DFT results

We ran r²SCAN on orthorhombic Ga3LaSr (#63) and found that its elastic stiffness constant C11 is 85.9 GPa, its elastic stiffness constant C12 is 26.3 GPa, its elastic stiffness constant C13 is 25.0 GPa, its elastic stiffness constant C22 is 73.6 GPa, its elastic stiffness constant C23 is 25.2 GPa and its elastic stiffness constant C33 is 123 GPa.
We ran r²SCAN on cubic Al12Ni (#204) and found that its unscreened free-electron (Drude) plasma energy is 7.01 eV, its position of the lowest plasmon resonance is 16.16 eV, its plasmonic figure of merit −ε′/ε″ at 633 nm is 1.3, its fraction of incident sunlight absorbed by an opaque specimen is 17 %, its T_lum (film thickness 10 nm) is 9 % and its average interband ε₂ between 800 and 2500 nm is 102.
We ran r²SCAN on hexagonal Pr4NS3Cl3 (#186) and found that its volume is 24.2 Å³/atom. When it is measured, the volume is 23.27 Å³/atom (diffraction).
When rhombohedral IrRbS2 (#160) is calculated with PET-OMAD-S (machine-learned potential), the lowest Γ-point phonon frequency excluding acoustic modes (imaginary reported as negative) is 78.19 1/cm, the mean κ_lat (T = 300 K) is 11.94 W/(m·K), the κ_L (⊥ c, 300 K) is 16.47 W/(m·K), the c-axis lattice thermal conductivity at room temperature is 2.891 W/(m·K) and the lattice thermal conductivity (κ_xx + κ_yy + κ_zz)/3 at room temperature with one isotope per element is 12.25 W/(m·K).
We ran evGW0@r²SCAN on monoclinic gold tribromide (AuBr3) (#14) (in the unit cell of AuCl3) and found that its calculated VBM–CBM gap is 1.54 eV.
When tetragonal GaZn3Ca (#107) is calculated with r²SCAN, the enthalpy of formation is -0.33 eV/atom.
We ran r²SCAN on CdZnSi2P4 (I-4) and found that its most intense Raman peak is 172 1/cm, its area percentage of the strongest Raman peak is 23, its Raman scattering efficiency of the most intense mode is 390 ×10⁻⁹ per cm per sr, its Raman scattering efficiency integrated over the whole spectrum is 1700 ×10⁻⁹ per cm per sr and its average electronic permittivity ε_el is 9.63.
We ran HSE06 on monoclinic Al4Co2Zn3O12 (#12) and found that its calculated SOC-corrected band gap is 4.40 eV.